First-principles data

We ran DFT (r2SCAN) on Si substituting for Al (next to 6 Al and 8 Ru) in Ru3PtAl4 (space group Pmmm) (1 in 16) and found that its unit-cell edge length a is 3.032 angstrom, its b is 4.189 angstrom, its unit cell dimension c is 8.407 angstrom, its average nearest-neighbor distance at the 14-coordinate dopant site is 2.743 angstrom and its ΔV_atom/V_atom is -0.613 %.
We ran hybrid DFT (HSE06) on monoclinic NiPtSe₄ (space group P2/m, no. 10) and found that its magnitude of the largest Ni magnetic moment within atomic spheres is 0.78 μ_B and its magnitude of the largest Se magnetic moment within atomic spheres is 0.10 μ_B.
We ran r2SCAN+rVV10 on orthorhombic BiCdK₂SbSr (space group Pmc2₁, no. 26) and found that its distance between the nearest cadmium and antimony atoms is 3.00 angstrom, its distance between the nearest cadmium and bismuth atoms is 3.01 angstrom, its distance between the nearest potassium and antimony atoms is 3.39 angstrom, its distance between the nearest strontium and bismuth atoms is 3.39 angstrom and its distance between the nearest potassium and bismuth atoms is 3.40 angstrom.
When Be-site Li in tetragonal BeCu₂S₄Si (space group I4̄2m, no. 121) (defect formation energy minimized over growth conditions) is calculated with r2SCAN with HSE06 band edges (remark: further charges may be stable), the E_f(q = -1, E_F = E_VBM) is 0.97 eV.
We ran hybrid DFT (HSE06) on Ta-site vanadium in amorphous Ta₂O₅ (remark: this method missed its lab check; a learned potential made the glass) and found that its spread (1σ) across sites of the vertical defect level above E_v for charge +1 to 0 is 0.20 eV, its spread (1σ) across sites of the vertical defect level above E_v for charge 0 to -1 is 0.39 eV, its spread (1σ) across sites of the vertical defect level above E_v for charge -1 to 0 is 0.11 eV, its spread (1σ) across sites of the vertical defect level above E_v for charge -1 to -2 is 0.26 eV, its spread (1σ) across sites of the vertical defect level above E_v for charge -2 to -1 is 0.10 eV and its spread (1σ) across sites of the vertical defect level above E_v for charge -3 to -2 is 0.24 eV.
We ran DFT (r2SCAN) on monoclinic As₂O₇Ti (space group P2₁/c, no. 14) (for T = 600 K) and found that its median MFP of heat-carrying phonons is 4.9 nm, its median group velocity of heat-carrying phonons is 2.5 km/s and its median phonon lifetime (heat-carrying modes) is 2.1 ps.
We ran DFT-PBEsol on trigonal SZn (space group P3m1, no. 156) and found that its average volume per atom is 19 Å³/atom. In the lab, SZn (8-layer polytype, P63mc) shows a volume of 19.71 Å³/atom (diffraction).
When monoclinic Ac₂LaNa₃S₆ (space group C2/m, no. 12) is calculated with r2SCAN+rVV10 shifted to the HSE06 gap, the static refractive index n(0) is 2.18, the high-frequency dielectric constant ε_∞ is 4.76, the index of refraction at 589 nm is 2.28, the optical birefringence (λ → ∞) is 0.105, the Δn at 589 nm is 0.122 and the Abbe coefficient is 16.